Calculated properties

V6Mo5Sn in Immm by r²SCAN -> formation energy relative to the convex hull 26 meV/atom, cohesive energy 5.07 eV per atom, N(EF) 0.70 per eV per atom, bare linear specific-heat coefficient γb 19.8 mJ/(mol K²), density ρ 8.50 g/cc, ΔEf with SOC -0.117 eV per atom
VNi₃Pt₄ in I4/mmm, tetragonal by r²SCAN -> formation energy relative to the convex hull 20 meV/atom, cohesive energy 5.47 eV per atom, N(EF) 1.18 per eV per atom, bare linear specific-heat coefficient γb 22.16 mJ/(mol K²), density ρ 15.72 g/cc, ΔEf with SOC -0.295 eV per atom
Ir₃In₂S₂ in R3̄m, rhombohedral by r²SCAN -> formation energy relative to the convex hull 3 meV/atom, cohesive energy 4.99 eV per atom, N(EF) 0.55 per eV per atom, bare linear specific-heat coefficient γb 9.10 mJ/(mol K²), density ρ 11.44 g/cc, ΔEf with SOC -0.382 eV per atom
MgSi in P2₁/m, monoclinic by r²SCAN -> formation energy relative to the convex hull 120 meV/atom, cohesive energy 3.22 eV per atom, N(EF) 0.21 per eV per atom, bare linear specific-heat coefficient γb 0.98 mJ/(mol K²), density ρ 2.30 g/cc
Ti₂NiIr in Fm3̄m, cubic by r²SCAN -> formation energy relative to the convex hull 37 meV/atom, cohesive energy 5.96 eV per atom, N(EF) 0.87 per eV per atom, bare linear specific-heat coefficient γb 8.16 mJ/(mol K²), density ρ 10.15 g/cc, ΔEf with SOC -0.675 eV per atom
K₂YbNb₆Cl₁₈ in R3̄, rhombohedral by r²SCAN -> formation energy relative to the convex hull 0.0 meV/atom, cohesive energy 4.24 eV per atom, N(EF) 0.41 per eV per atom, bare linear specific-heat coefficient γb 26.2 mJ/(mol K²), density ρ 3.72 g/cc
FeNi₂Pd₆ in P3̄, trigonal by r²SCAN -> formation energy relative to the convex hull 69 meV/atom, cohesive energy 4.32 eV per atom, N(EF) 0.67 per eV per atom, bare linear specific-heat coefficient γb 14.22 mJ/(mol K²), density ρ 10.74 g/cc
Rh2MoGa in P4/mmm by r²SCAN -> formation energy relative to the convex hull 0.0 meV/atom, cohesive energy 5.30 eV per atom, N(EF) 0.39 per eV per atom, bare linear specific-heat coefficient γb 3.72 mJ/(mol K²), density ρ 11.02 g/cc
Tl₃InU₂Se₆ in C2/m, monoclinic by r²SCAN+rVV10 -> formation energy relative to the convex hull 36 meV/atom, cohesive energy 4.16 eV per atom, N(EF) 0.28 per eV per atom, bare linear specific-heat coefficient γb 8.0 mJ/(mol K²), density ρ 8.00 g/cc, ΔEf with SOC -0.951 eV per atom
Y2Mn7B3 in P6/mmm by r²SCAN -> formation energy relative to the convex hull 66 meV/atom, cohesive energy 4.36 eV per atom, N(EF) 0.56 per eV per atom, bare linear specific-heat coefficient γb 15.8 mJ/(mol K²), density ρ 6.21 g/cc
TiNi₂Pt₈ in C2/m, monoclinic by r²SCAN -> formation energy relative to the convex hull 49 meV/atom, cohesive energy 5.78 eV per atom, N(EF) 0.90 per eV per atom, bare linear specific-heat coefficient γb 23.3 mJ/(mol K²), density ρ 17.95 g/cc, ΔEf with SOC -0.360 eV per atom
Ba₃Ag₄Sn₈ in C2/m, monoclinic by r²SCAN -> formation energy relative to the convex hull 0.0 meV/atom, cohesive energy 3.35 eV per atom, N(EF) 0.28 per eV per atom, bare linear specific-heat coefficient γb 9.9 mJ/(mol K²), density ρ 7.00 g/cc, ΔEf with SOC -0.440 eV per atom
Ta₆MoOs in I4/mmm, tetragonal by r²SCAN -> formation energy relative to the convex hull 5 meV/atom, cohesive energy 7.95 eV per atom, N(EF) 0.57 per eV per atom, bare linear specific-heat coefficient γb 10.64 mJ/(mol K²), density ρ 16.67 g/cc, ΔEf with SOC -0.273 eV per atom
Pd₂Au₃In₂ in C2/m, monoclinic by r²SCAN -> formation energy relative to the convex hull 15 meV/atom, cohesive energy 3.66 eV per atom, N(EF) 0.28 per eV per atom, bare linear specific-heat coefficient γb 4.55 mJ/(mol K²), density ρ 13.93 g/cc, ΔEf with SOC -0.340 eV per atom
Y₆Cu₂Ga in Immm, orthorhombic by r²SCAN -> formation energy relative to the convex hull 27 meV/atom, cohesive energy 4.19 eV per atom, N(EF) 0.75 per eV per atom, bare linear specific-heat coefficient γb 15.84 mJ/(mol K²), density ρ 5.23 g/cc
RhPt2Cu5 in I4/mmm by r²SCAN -> formation energy relative to the convex hull 63 meV/atom, cohesive energy 4.61 eV per atom, N(EF) 0.81 per eV per atom, bare linear specific-heat coefficient γb 15.28 mJ/(mol K²), density ρ 13.1 g/cc, ΔEf with SOC -0.075 eV per atom
tetragonal Mo₂NiB₂ by r²SCAN -> formation energy relative to the convex hull 65 meV/atom, cohesive energy 6.10 eV per atom, N(EF) 0.39 per eV per atom, bare linear specific-heat coefficient γb 4.60 mJ/(mol K²), density ρ 8.80 g/cc; vs experiment: Mo2NiB2 (Immm): density 8.4 g/cm³
LaRhSn in P6̄2m, hexagonal by r²SCAN -> formation energy relative to the convex hull 0.0 meV/atom, cohesive energy 5.15 eV per atom, N(EF) 0.83 per eV per atom, bare linear specific-heat coefficient γb 5.88 mJ/(mol K²), density ρ 8.66 g/cc, ΔEf with SOC -0.936 eV per atom; vs experiment: Sommerfeld coefficient 11.16 mJ/(mol K²) (from the heat capacity, on a single crystal)
Y₄Co₁₆B₃C in P6̄m2, hexagonal by r²SCAN -> formation energy relative to the convex hull 84 meV/atom, cohesive energy 5.10 eV per atom, N(EF) 0.69 per eV per atom, bare linear specific-heat coefficient γb 38.9 mJ/(mol K²), density ρ 7.62 g/cc
ScAuGe in P6̄m2, hexagonal by r²SCAN -> formation energy relative to the convex hull 17 meV/atom, cohesive energy 4.55 eV per atom, N(EF) 0.13 per eV per atom, bare linear specific-heat coefficient γb 0.93 mJ/(mol K²), density ρ 9.36 g/cc, ΔEf with SOC -0.795 eV per atom
Cr3NiB2 in Fmm2 by r²SCAN -> formation energy relative to the convex hull 109 meV/atom, cohesive energy 4.77 eV per atom, N(EF) 0.42 per eV per atom, bare linear specific-heat coefficient γb 6.00 mJ/(mol K²), density ρ 7.07 g/cc
VFe₃Pt₄ in Pmma, orthorhombic by r²SCAN -> formation energy relative to the convex hull 27 meV/atom, cohesive energy 5.60 eV per atom, N(EF) 0.59 per eV per atom, bare linear specific-heat coefficient γb 11.12 mJ/(mol K²), density ρ 14.8 g/cc, ΔEf with SOC -0.411 eV per atom
Ca₈CdTl₂ in C2/m, monoclinic by r²SCAN -> formation energy relative to the convex hull 0.0 meV/atom, cohesive energy 2.32 eV per atom, N(EF) 0.34 per eV per atom, bare linear specific-heat coefficient γb 8.8 mJ/(mol K²), density ρ 3.79 g/cc, ΔEf with SOC -0.356 eV per atom
ZrNbNiP in P2₁/m, monoclinic by r²SCAN -> formation energy relative to the convex hull 58 meV/atom, cohesive energy 5.96 eV per atom, N(EF) 0.68 per eV per atom, bare linear specific-heat coefficient γb 6.44 mJ/(mol K²), density ρ 7.32 g/cc
ZrNiSi₂ in Cmcm, orthorhombic by r²SCAN -> formation energy relative to the convex hull 9 meV/atom, cohesive energy 5.69 eV per atom, N(EF) 0.19 per eV per atom, bare linear specific-heat coefficient γb 1.84 mJ/(mol K²), density ρ 5.89 g/cc
Eu₃CdO in Pm3̄m, cubic by r²SCAN+rVV10 -> formation energy relative to the convex hull 0.0 meV/atom, cohesive energy 3.68 eV per atom, N(EF) 1.25 per eV per atom, bare linear specific-heat coefficient γb 14.70 mJ/(mol K²), density ρ 7.75 g/cc
Rh3BSb in P-1 by r²SCAN -> formation energy relative to the convex hull 4 meV/atom, cohesive energy 5.42 eV per atom, N(EF) 0.32 per eV per atom, bare linear specific-heat coefficient γb 3.75 mJ/(mol K²), density ρ 10.46 g/cc, ΔEf with SOC -0.402 eV per atom
SrNiP in Cmce, orthorhombic by r²SCAN -> formation energy relative to the convex hull 0.0 meV/atom, cohesive energy 4.28 eV per atom, N(EF) 0.09 per eV per atom, bare linear specific-heat coefficient γb 0.63 mJ/(mol K²), density ρ 4.80 g/cc
Ti₅NbAl₄ in P4/mmm, tetragonal by r²SCAN -> formation energy relative to the convex hull 92 meV/atom, cohesive energy 4.72 eV per atom, N(EF) 0.61 per eV per atom, bare linear specific-heat coefficient γb 14.3 mJ/(mol K²), density ρ 4.43 g/cc
Sb₂Br₉ in P3̄m1, trigonal by r²SCAN+rVV10 -> formation energy relative to the convex hull 125 meV/atom, cohesive energy 2.08 eV per atom, N(EF) 0.27 per eV per atom, bare linear specific-heat coefficient γb 7.0 mJ/(mol K²), density ρ 3.62 g/cc, ΔEf with SOC -0.357 eV per atom
PaUO₄ in P4/mmm, tetragonal by r²SCAN+U -> formation energy relative to the convex hull 0.0 meV/atom, N(EF) 0.14 per eV per atom, bare linear specific-heat coefficient γb 2.04 mJ/(mol K²), density ρ 10.76 g/cc, total DOS at the Fermi energy calculated with SOC 0.19 per eV per atom
KHg₂F₆ in C2/m, monoclinic by r²SCAN+rVV10 -> formation energy relative to the convex hull 83 meV/atom, cohesive energy 2.64 eV per atom, N(EF) 0.29 per eV per atom, bare linear specific-heat coefficient γb 6.21 mJ/(mol K²), density ρ 5.44 g/cc, ΔEf with SOC -1.785 eV per atom